Gd has an atomic electron affinity of 0.21 eV.

Tb's atomic electron affinity is 0.13 eV.

In the gas phase, Dy has an atomic electron affinity of 0.015 eV as a free atom.

Yb has no positive atomic electron affinity: its atomic anion is unbound.

What is the atomic electron affinity of Lu? It is 0.24 eV.

The atomic electron affinity of the Hf atom is 0.18 eV.